First-principles data

formula  space group  case  theory  remark  result  observed
monoclinic nickel tin fluoride (NiSn2F6)  No. 15  -  r²SCAN+U  elastically unstable  elastic constant (C46) -6.9 GPa  -
Sc3Pt4  R-3  -  r2SCAN meta-GGA  -  field gradient Vzz (Sc) -1.85 ×10²¹ V/m²; field gradient's asymmetry (Sc) 0.63; quadrupole coupling size (Sc) 9.85 MHz; highest NQR line (Sc) 2.02 MHz  -
monoclinic cesium tantalum fluoride (Cs2TaF7)  No. 15  -  r2SCAN meta-GGA  -  field gradient Vzz (Cs) 7.02 ×10²¹ V/m²; field gradient's asymmetry (Cs) 0.64; quadrupole coupling size (Cs) 0.582 MHz; highest NQR line (Cs) 0.119 MHz; field gradient Vzz (Ta) -18.8 ×10²¹ V/m²; field gradient's asymmetry (Ta) 0.86  -
SrLaIr  Cmcm  -  MACE-MPA-0 (machine-learned potential)  without LO-TO splitting  top optical phonon 128 cm⁻¹  -
MgScO(BO3)  Pnma  at 600 K  r2SCAN meta-GGA  -  frequency below which heat is carried in 100 nm grains (50%) 126 cm-1; frequency below which heat is carried in 100 nm grains (90%) 377 cm-1  -
orthorhombic Cl4 H1 Tl3  No. 31  -  r²SCAN+rVV10  -  electrons per atom (filled shells, Tl 6s) 1.9; band centre from the valence band top (filled shells, Tl 6s) -3.37 eV; electrons per atom (filled shells, Tl 6p) 0.8; electrons per atom (filled shells, H 1s) 0.5; band centre from the valence band top (filled shells, H 1s) -6.03 eV; electrons per atom (filled shells, Cl 3p) 5.4  -
monoclinic Cd3 Mg3 S4 Se2  No. 12  -  DFT (PBEsol)  doubtful  mean electron mass 0.26 electron masses  -
tetragonal silver platinum fluoride (AgPt2F11)  No. 140  -  r2SCAN meta-GGA  -  theoretical band gap with spin-orbit coupling 0.00 eV  -
orthorhombic S6 Se2 V1 W3  No. 44  substitutional arsenic impurity at the sulfur site (next to 3 W), on 1 of 12 sublattice sites  GFN1-xTB (tight binding)  doubtful: it relaxed to a cell whose proportions differ from the given one's by over 8%  density of states within about 0.4 eV of the Fermi level 0.597 states/eV per atom  -
rhombohedral magnesium nickel boride (Mg3Ni7B2)  No. 166  -  r2SCAN meta-GGA  -  shear modulus 70.3 GPa; Young's modulus 182 GPa; Poisson ratio 0.29; density 6.02 g/cm³; hydrostatic bulk modulus 146 GPa; universal anisotropy index 0.21  -
tetragonal cesium calcium phosphide (CsCaP)  No. 129  at a pressure of 8 GPa  DFT-LDA  -  lowest optical phonon at the zone centre (negative if imaginary) 68.69 cm⁻¹  -
monoclinic lanthanum ruthenium hydride (LaRuH5)  No. 11  -  r2SCAN meta-GGA  -  permittivity at 633 nm (ε1) 6.9; permittivity at 633 nm (ε2) 4.6  -
rhombohedral lithium strontium phosphide (Li4SrP2)  No. 166  -  r²SCAN with spin–orbit coupling  -  undoped conductivity over relaxation time (a, 900 K) 0.0026 ×10¹⁸ per Ω m s; undoped conductivity over relaxation time (c, 900 K) 0.0025 ×10¹⁸ per Ω m s  -
cubic vanadium tungsten germanide (V6WGe)  No. 200  -  r2SCAN meta-GGA  -  field gradient Vzz (V) -4.51 ×10²¹ V/m²; field gradient's asymmetry (V) 0.11; quadrupole coupling size (V) 5.67 MHz; highest NQR line (V) 1.21 MHz; field gradient Vzz (W) 0.00 ×10²¹ V/m²; field gradient Vzz (Ge) 0.00 ×10²¹ V/m²  -
monoclinic MoAl4 intermetallic  No. 8  substitutional copper impurity at the molybdenum site (10-fold site), on 1 of 6 sublattice sites  r2SCAN meta-GGA  -  lattice constant a 5.213 Å; lattice constant b 17.72 Å; lattice constant c 5.137 Å; mean distance from the doped site to its 10 nearest neighbours 2.661 Å; change in volume per atom -1.237 %  -
RuRh2Pd2  P-3m1  99Ru Mössbauer spectrum  r2SCAN meta-GGA  -  isomer shift against Ru metal (Ru) 0.00 mm/s; quadrupole coupling (Ru) 0.10 mm/s; field gradient Vzz (Ru) 1.29 ×10²¹ V/m²; field gradient's asymmetry (Ru) 0.00  -
trigonal HfNiCuAl intermetallic  No. 164  -  r2SCAN meta-GGA  -  mean Bader charge (Hf) 1.63 e; mean Bader charge (Ni) -1.69 e; mean Bader charge (Cu) -1.44 e; mean Bader charge (Al) 1.50 e  -
tetragonal Ce2MgNi2 intermetallic  No. 127  -  r2SCAN meta-GGA  -  quadrupole coupling size (Ni) 18.4 MHz; highest NQR line (Ni) 9.45 MHz  -
trigonal Cl6 Cs1 Mg1 Sb1  No. 149  -  r²SCAN+rVV10  -  volume 33.2 Å³ per atom  -
trigonal lanthanum cerium copper germanide (LaCeCu2Ge2)  No. 164  -  r2SCAN meta-GGA  -  volume 21.6 Å³ per atom  -
r-BN  -  +0.75% isotropic strain within the (0001) plane  HSE06 hybrid DFT  -  theoretical smallest direct gap 6.062 eV  BN (hexagonal (h-BN), P63/mmc): smallest direct gap 6.4 eV (film, 300 K, photocurrent spectroscopy)
orthorhombic tantalum niobium tin arsenide (Ta2Nb10Sn3As)  No. 47  substitutional lead impurity at the tin site (next to 10 Nb and 2 Ta), on 1 of 6 sublattice sites  DFT (PBEsol)  -  substitution energy 1.19 eV  -
orthorhombic O4 Pb1 Si1 Sr1  No. 19  -  r²SCAN with spin–orbit coupling  -  valence spin splitting 1 meV; conduction spin splitting 64 meV  -
tetragonal hafnium titanium arsenide (HfTi2As2)  No. 127  -  r2SCAN meta-GGA  -  unscreened plasma energy of free electrons 2.52 eV; least unscreened plasma energy over polarisations 2.40 eV; lowest plasmon 19.58 eV; plasmonic quality −ε1/ε2 at 633 nm 0.01; sunlight absorbed by an opaque piece 45 %; daylight through a 10 nm film 26 %  -
orthorhombic TaV3Mo8 intermetallic  No. 65  -  r2SCAN meta-GGA  -  volume 15.2 Å³ per atom  -
monoclinic calcium tantalum oxide (Ca4Ta2O9)  No. 14  -  r2SCAN meta-GGA  -  shear modulus 76.9 GPa; Young's modulus 195 GPa; Poisson ratio 0.27; density 5.79 g/cm³; hydrostatic bulk modulus 141 GPa; universal anisotropy index 0.03  -
MgRhAg  P3m1  -  r2SCAN meta-GGA  -  shear modulus 39.9 GPa; Young's modulus 108 GPa; Poisson ratio 0.35; density 8.29 g/cm³; hydrostatic bulk modulus 121 GPa; universal anisotropy index 4.1  -
tetragonal rubidium potassium manganese fluoride (RbK2Mn2F7)  No. 139  -  r²SCAN+U  -  distance to the next valence band of its spin 0.00 eV  -
VO2(B)  No. 12  -  r2SCAN meta-GGA  -  volume 11.3 Å³ per atom  volume 11.42 Å³/atom (diffraction)
hexagonal C1 Nb1 P1 Ti1  No. 186  -  r2SCAN meta-GGA  metallic, and in good metals electrons carry most of the heat  bulk over shear modulus 1.44; longitudinal sound speed 8.44 km/s; transverse sound speed 5.07 km/s; mean sound speed 5.61 km/s; Debye temperature 709 K; minimum lattice thermal conductivity 1.9 W/(m K)  -
Ca2Ni2Zn  Immm  -  r2SCAN meta-GGA  -  field gradient Vzz (Ca) -2.39 ×10²¹ V/m²; field gradient's asymmetry (Ca) 0.98; quadrupole coupling size (Ca) 2.36 MHz; highest NQR line (Ca) 0.454 MHz; field gradient Vzz (Ni) -4.18 ×10²¹ V/m²; field gradient's asymmetry (Ni) 0.66  -
tetragonal manganese nickel indium nitride (MnNi2InN)  No. 123  -  r2SCAN meta-GGA  -  volume 12.0 Å³ per atom  -